{"formula": "Nb2Ta3Te4", "sg": "Cm", "xc": "r2SCAN meta-GGA", "remark": "doubtful: it relaxed to a cell whose proportions differ from the given one's by over 8%", "volume [Å³ per atom]": 23.7}
{"formula": "RbKBa4Bi2O10", "sg": "C2/m", "xc": "DFT (PBEsol)", "remark": "doubtful", "hole mass (harmonic mean over directions) [m_e]": 1.812}
{"formula": "TlAsCl4", "sg": "P21/c", "xc": "r2SCAN+rVV10", "nearest neighbours (As–Cl) [Å]": 2.20, "nearest neighbours (Tl–Cl) [Å]": 3.08}
{"formula": "AlInCaS4", "sg": "Cmcm", "case": "temp. 300 K", "xc": "r2SCAN meta-GGA", "frequency below which heat is carried (50%) [cm-1]": 47, "frequency below which heat is carried (90%) [cm-1]": 129}
{"formula": "C14H10Cl4FeO2S7", "sg": "P-1", "measured": "volume 14.71 Å³/atom (296 K, diffraction)", "xc": "MACE-MPA-0+D3(BJ) (machine-learned potential)", "volume [Å³ per atom]": 15.3}
{"formula": "Zr3S", "sg": "P1", "case": "neutral Ar interstitial, supercell size: 32 atoms", "xc": "MGGAC", "density of states within about 0.4 eV of the Fermi level [states/eV per atom]": 0.684}
{"formula": "SnGaIn5", "sg": "Imma", "xc": "r2SCAN meta-GGA", "states at Fermi level with spin-orbit coupling [per eV per atom]": 0.47}
{"formula": "Zr6Pd7Ga16", "sg": "Fm-3m", "xc": "r2SCAN meta-GGA", "electrons per atom (filled shells, Ga 4p)": 2.2, "band centre from the Fermi level (filled shells, Ga 4p) [eV]": -3.92}